Benchmark for 3R-CuFeO2

### C12
| source | value | notes |
|---|---|---|
| r²SCAN+U | 82.7 GPa | calculated |
| expt. | 110 GPa | 100 K, ultrasonic sound velocity |

### Volume
| source | value | notes |
|---|---|---|
| HISS | 11.34 Å³/atom | calculated |
| r²SCAN+D3 | 11.21 Å³/atom | calculated |
| r2SCAN | 11.32 Å³/atom | calculated |
| LAK | 11.8 Å³/atom | calculated |
| r²SCAN+U | 11.42 Å³/atom | calculated |
| PBE | 11.6 Å³/atom | calculated |
| BEEF-vdW | 11.89 Å³/atom | calculated |
| PET-OMat-S (machine-learned potential) | 11.76 Å³/atom | calculated |
| BLYP | 12.06 Å³/atom | calculated |
| HSE06 | 11.44 Å³/atom | calculated |
| r²SCAN+rVV10 | 11.2 Å³/atom | calculated |
| r²SCAN+U+rVV10 | 11.35 Å³/atom | calculated |
| revTPSS | 11.28 Å³/atom | calculated |
| r²SCAN+D4 | 11.22 Å³/atom | calculated |
| expt. | 11.41 Å³/atom | diffraction |

### Formation energy
| source | value | notes |
|---|---|---|
| revTPSS | -0.852 eV/atom | calculated |
| PBE+U | -1.246 eV/atom | calculated |
| r²SCAN+D4 | -1.248 eV/atom | calculated |
| revPBE+D3 | -0.759 eV/atom | calculated |
| r²SCAN+rVV10 | -1.241 eV/atom | calculated |
| PBE | -0.903 eV/atom | calculated |
| PBE+D3 | -0.872 eV/atom | calculated |
| r2SCAN | -1.216 eV/atom | calculated |
| r²SCAN+D3 | -1.203 eV/atom | calculated |
| LAK | -1.386 eV/atom | calculated |
| revPBE | -0.816 eV/atom | calculated |
| r²SCAN+U+rVV10 | -1.273 eV/atom | calculated |
| RPBE | -0.821 eV/atom | calculated |
| HSE06 | -1.279 eV/atom | calculated |
| expt. | -122.5 kcal/mol, or -1.328 eV/atom | formation enthalpy, 298 K |
| expt. | -127.3 kcal/mol, or -1.38 eV/atom | formation enthalpy, single crystal, 298 K |
| expt. | -512.9 kJ/mol, or -1.329 eV/atom | formation enthalpy, 298 K, Kubaschewski's thermochemical tables |

### Highest zone-center phonon (calculated without LO-TO splitting)
| source | value | notes |
|---|---|---|
| r²SCAN+D4 | 682 cm⁻¹ | calculated |
| B3LYP | 672 cm⁻¹ | calculated |
| optB86b-vdW | 672 cm⁻¹ | calculated |
| rVV10 | 648 cm⁻¹ | calculated |
| PBEsol | 679 cm⁻¹ | calculated |
| HSE06 | 699.7 cm⁻¹ | calculated |
| LDA | 705 cm⁻¹ | calculated |
| PET-OMat, harmonic, on a structure that the potential relaxed and DFT didn't | 648 cm⁻¹ | calculated |
| vdW-DF2 | 587 cm⁻¹ | calculated |
| r²SCANh | 698 cm⁻¹ | calculated |
| PET-OMat-S (machine-learned potential) | 646.2 cm⁻¹ | calculated |
| LAK | 662 cm⁻¹ | calculated |
| PBE | 619 cm⁻¹ | calculated |
| r2SCAN | 675 cm⁻¹ | calculated |
| expt. | 692 cm⁻¹ | delafossite 3R rhombohedral, single crystal, 300 K, polarized micro-Raman |
| expt. | 692.3 cm⁻¹ | rhombohedral delafossite, single crystal, Raman spectroscopy |

### Lattice constant c
| source | value | notes |
|---|---|---|
| B3LYP | 17.2 Å | calculated |
| LAK | 17.25 Å | calculated |
| PBE+D3 | 17.16 Å | calculated |
| r²SCAN+rVV10 | 17.07 Å | calculated |
| BLYP | 17.27 Å | calculated |
| r²SCANh | 17.07 Å | calculated |
| BEEF-vdW | 17.29 Å | calculated |
| RPBE | 17.32 Å | calculated |
| r²SCAN+D4 | 17.07 Å | calculated |
| PBE | 17.18 Å | calculated |
| r²SCAN+U | 17.13 Å | calculated |
| r²SCAN+D3 | 17.07 Å | calculated |
| PBE+U | 17.21 Å | calculated |
| r2SCAN | 17.19 Å | calculated |
| expt. | 17.15 Å | delafossite |
| expt. | 17.12 Å | F5_1 type |
| expt. | 17.17 Å | 3-layer polytype, powder |
| expt. | 17.1 Å | delafossite, X-ray diffraction |

### Density
| source | value | notes |
|---|---|---|
| r²SCAN+U+rVV10 | 5.54 g/cm³ | calculated |
| r²SCAN+U | 5.5 g/cm³ | calculated |
| HSE06 | 5.49 g/cm³ | calculated |
| PBE+U | 5.3 g/cm³ | calculated |
| PBE | 5.42 g/cm³ | calculated |
| r2SCAN | 5.55 g/cm³ | calculated |
| r²SCANh | 5.56 g/cm³ | calculated |
| r²SCAN+rVV10 | 5.61 g/cm³ | calculated |
| expt. | 5.41 g/cm³ | delafossite |

### Bulk modulus
| source | value | notes |
|---|---|---|
| r²SCAN+U | 159 GPa | calculated |
| r2SCAN | 160 GPa | calculated |
| r²SCAN+U+rVV10 | 163 GPa | calculated |
| HSE06 | 160 GPa | calculated |
| expt. | 156 GPa | delafossite, powder, 3rd-order Birch-Murnaghan fit, high-pressure XRD |
| expt. | 148 GPa | powder, high-pressure X-ray diffraction |

### Net moment
| source | value | notes |
|---|---|---|
| vdW-DF-C09 | 1.083 μB/atom | calculated |
| r²SCANh | 0 μB/atom | calculated |
| PBE+U | 0 μB/atom | calculated |
| BEEF-vdW | 1.208 μB/atom | calculated |
| HSE06 | 1.25 μB/atom | calculated |
| r²SCAN+U | 0 μB/atom | calculated |
| MS0 | 1.25 μB/atom | calculated |
| r²SCAN+U+rVV10 | 0 μB/atom | calculated |
| HISS | 1.25 μB/atom | calculated |
| r²SCAN+rVV10 | 0 μB/atom | calculated |
| r²SCAN+SOC | 1.249 μB/atom | calculated |
| SCAN | 1.249 μB/atom | calculated |
| PBE | 0 μB/atom | calculated |
| r2SCAN | 0 μB/atom | calculated |
| expt. | 1.25 μB | saturation moment per atom, delafossite, rhombohedral, powder, in a saturating field, 8 K, pulsed-field magnetization |

### Band gap
| source | value | notes |
|---|---|---|
| r²SCAN+SOC | 0.25 eV | calculated |
| r²SCAN+D3 | 0.63 eV | calculated |
| r2SCAN | 0.64 eV | calculated |
| r²SCANh | 1.57 eV | calculated |
| HSE06 | 1.61 eV | calculated |
| BEEF-vdW | 0.00 eV | calculated |
| vdW-DF-C09 | 0.00 eV | calculated |
| B3LYP | 2.15 eV | calculated |
| BLYP | 0.22 eV | calculated |
| PBEsol+DMFT | 2.73 eV | calculated |
| G0W0@HSE06 | 1.76 eV | calculated |
| r²SCAN+U+rVV10 | 1.29 eV | calculated |
| MS0 | 0.22 eV | calculated |
| PBE | 0.22 eV | calculated |
| expt. | 1.5 eV | delafossite |

### Lattice thermal conductivity at 300 K
| source | value | notes |
|---|---|---|
| r²SCAN+U | 23 W/(m K) | calculated |
| expt. | 6 W/(m K) | thermal conductivity, 304 K |
| expt. | 8.6 W/(m K) | thermal conductivity, 301 K |